Calculated properties

hybrid DFT (HSE06) predicts that BiAlO3 (space group Cm) has a theoretical smallest valence-to-conduction band separation at the same k-point of 3.67 eV.

rev-vdW-DF2 predicts that I6 Rb1 Ta1 (space group #12) has a mean atomic volume of 41.7 Å³/atom.

DFT (r2SCAN) predicts that Eu1 Rh1 Si3 (space group #107) has a bulk modulus B0 of 114 GPa.

DFT (r2SCAN) predicts that O2 Si1 (space group #36) has a wavenumber ν̃ of the most intense IR line of 1095 cm-1, an infrared intensity IIR of the strongest IR-active phonon of 572 km/mol, a summed IR intensity ΣI_IR of 2403 km/mol and a maximum polar LO phonon wavenumber of 1270 cm-1.

DFT (r2SCAN) gives Mn1 Sb3 Ti5 (space group #193) a maximum on-site magnetic moment of 3.02 μB, a saturation magnetization of 0.08 T, a magnitude of the spin polarization at the Fermi level of 13 % and an energy change from FM to the most stable non-FM ordering of 11 meV per magnetic atom.

DFT (r2SCAN) gives As1 Cu2 S4 (space group #121) a L* value of 51, a CIELAB red-green coordinate a* of 14, a color parameter b* of -6 and a C* (CIELAB color) of 15.

DFT (r2SCAN) predicts that Sc2ZrNi4Ge4 (space group Immm) has an elastic constant C11 of 259 GPa, an elastic constant C12 of 101 GPa, an elastic constant C13 of 82.9 GPa, an elastic constant C22 of 268 GPa, an elastic constant C23 of 75.4 GPa and an elastic constant C33 of 287 GPa.

DFT (PBEsol) gives As1 Ga1 In3 P3 (space group #25) a lowest q = 0 optical phonon frequency ν_opt (minus sign if imaginary) of 51.64 cm-1, an average κL at 300 K of 20.99 W m-1 K-1 and a Tr(κL)/3 at 300 K with zero isotopic mass variance of 21.15 W m-1 K-1.

DFT (r2SCAN) predicts that Mn1 Na2 S6 V2 (space group #12) has a Fermi-level density of states of 0.23 per eV per atom.

r²SCAN shifted to the HSE06 gap gives K3Sc3TiS8 (space group R-3m) a long-wavelength refractive index of 2.39, an electronic contribution to the dielectric constant of 5.73, a refractive index at 589 nm of 2.85, a long-wavelength birefringence of 0.264, a refractive-index anisotropy at 589 nm of 0.679 and a direct absorption onset at α = 1 μm⁻¹ of 2.08 eV.

DFT (r2SCAN) gives Cu1 Hf1 Mn1 Se4 (space group #74) a shortest Cu–Se distance of 2.38 Å, a shortest Mn–Se distance of 2.61 Å and a shortest Hf–Se distance of 2.66 Å.

DFT (r2SCAN) predicts that NpB6 (space group Pm-3m) has a volume-specific absorption cross-section σ_abs/V of a small sphere in H₂O (400–700 nm) of 17 μm²/μm³ and a volume-specific absorption cross-section σ_abs/V of a small sphere in H₂O (700–1350 nm) of 5.8 μm²/μm³.

r²SCAN+DMFT at 600 K with a fixed double counting predicts that H5 Mn4 V1 (space group #87) (double counting: fixed, bands: r2scan, kelvin: 600) has a smaller of the magnetic-ion shares of the valence and conduction band edge states in DMFT, taken as 0 when no gap exists or a wide band sets it of 0.00 %.

DFT (r2SCAN) gives K4RuH6 (space group R-3c) an in-plane (ab) hole effective mass of 40 m₀ and a c-axis hole effective mass of 2.1 m₀.

PET-OMat-S (machine-learned potential) gives HfAlN (space group P4/nmm) a mean atomic volume of 13.1 Å³/atom.

r²SCAN+rVV10 gives amorphous SiNH (atomic ratio Si:N:H = 46:33:21, density 2.543 g/cm³) (remark: a learned potential made the glass) a Cahill-Pohl lower limit to the thermal conductivity at 300 K of 1.4 W m-1 K-1, a glass-limit thermal conductivity from Cahill's formula for T ≫ ΘD of 2.0 W m-1 K-1, a speed of sound (longitudinal) of 8.46 km s⁻¹ and a vT of 4.86 km s⁻¹.

DFT (PBEsol) predicts that c-BAs (+1% equibiaxial strain in (110)) has a ΔE vs. the undeformed cell of 2.938 meV/atom and an avg. in-plane stress (+ = tension) of 3.456 GPa.

MS2 predicts that YPtSb (space group F-43m) has a mean atomic volume of 23.4 Å³/atom. In the lab, it shows a volume of 23.05 Å³/atom (diffraction).

DFT (r2SCAN) gives Ag7 La1 Zn5 (space group #44) (remark: metallic, and in good metals electrons carry most of the heat) a bulk/shear modulus ratio of 3.74, a vl of 3.76 km s⁻¹, a transverse wave speed cT of 1.67 km s⁻¹, a mean sound velocity vm of 1.89 km s⁻¹, a θ_Debye of 216 K and a minimum lattice thermal conductivity κ_min of 0.59 W m-1 K-1.

DFT (r2SCAN) predicts that Ba1 Co1 Nd2 S5 (space group #140) has a Ba root mean square displacement (1D RMSD) at 0 K of 0.042 Å, a Nd root mean square displacement (1D RMSD) at 0 K of 0.036 Å, a Co root mean square displacement (1D RMSD) at 0 K of 0.044 Å and a S root mean square displacement (1D RMSD) at 0 K of 0.055 Å.

DFT (r2SCAN) predicts that the (102) surface of BaAgSF (space group P4/nmm) (ending in AgF over BaS) has a position of filled surface states above the valence band edge of 0.33 eV and an average surface stress (fxx + fyy)/2 (positive in tension) of 0.6 N/m.

HSE06+D3 gives Ga1 P1 S2 Se2 (space group #16) a ΔHf of -0.37 eV per atom.

DFT (r2SCAN) predicts that Au3 Ca1 Pd1 (space group #63) has a DOS at EF with SOC of 0.35 per eV per atom.

DFT (r2SCAN) predicts that Ba2Au2Zn3 (space group C2/m) has a Ba-5d N(EF) per eV per Ba atom of 1.09, an Au-5d N(EF) per eV per Au atom of 0.074 and a Zn-3d N(EF) per eV per Zn atom of 0.006.

r²SCAN+rVV10 gives Ag2 Cl5 In1 (space group #8) a theoretical smallest valence-to-conduction band separation at the same k-point of 1.91 eV.

DFT (r2SCAN) gives 99Ru Mössbauer spectroscopy of Fe1 Mn2 N4 Ru1 (space group #1) a δIS (Ru, rel. to Ru metal) of -0.17 mm/s, an electric quadrupole interaction parameter eQV_zz for ruthenium of -0.31 mm/s, a ruthenium electric field gradient (Vzz) of -4.04 ×10²¹ V/m² and a (Vxx − Vyy)/Vzz at the Ru site of 0.56.

DFT (r2SCAN) gives the Cs 3d core level of Cs2AgNbSe4 (space group Fddd) (reference: caesium, in space group 229) a BE relative to the VBM of 724.27 eV, a BE shift of -2.33 eV, an initial-state component of the XPS chemical shift of -3.36 eV and a BE shift due to core-hole screening of 1.02 eV.

MACE-MPA-0+D3(BJ) (machine-learned potential) predicts that Zn2HfO4 (space group C2/m) (+1% biaxial strain in the (010) plane, other dimensions held) has a ΔE vs. the undeformed cell of 2.210 meV/atom and an avg. in-plane stress (+ = tension) of 2.760 GPa.

HSE06+SOC predicts that p-type conduction in C2 Li1 N4 Y1 (space group #60) has a Seebeck coefficient at 300 K and a carrier concentration of 1e+18 cm⁻³ of 613 uV/K, a Seebeck coefficient at 300 K and a carrier concentration of 1e+19 cm⁻³ of 416 uV/K, a Seebeck coefficient at 300 K and a carrier concentration of 1e+20 cm⁻³ of 230 uV/K and a Seebeck coefficient at 300 K and a carrier concentration of 1e+21 cm⁻³ of 90 uV/K.

r²SCAN+rVV10 gives C10H10N8Ni (space group #2) a H 1s orbital occupancy per atom of 0.7 and a DOS-weighted average of E − E_VBM over occupied H 1s states of -6.84 eV.

DFT (r2SCAN) gives a (1 5 1) slab of Fe1 Ni4 (space group #65) a r2SCAN energy change on adsorption of H2O without dissociation of -0.53 eV.

r²SCAN+rVV10 gives CsTi3Te3 (space group P63/m) (remark: the magnetic order is undecided) a maximum on-site magnetic moment of 1.30 μB, a saturation magnetization of 0.27 T, a magnitude of the spin polarization at the Fermi level of 100 % and an energy change from FM to the most stable non-FM ordering of 1 meV per magnetic atom.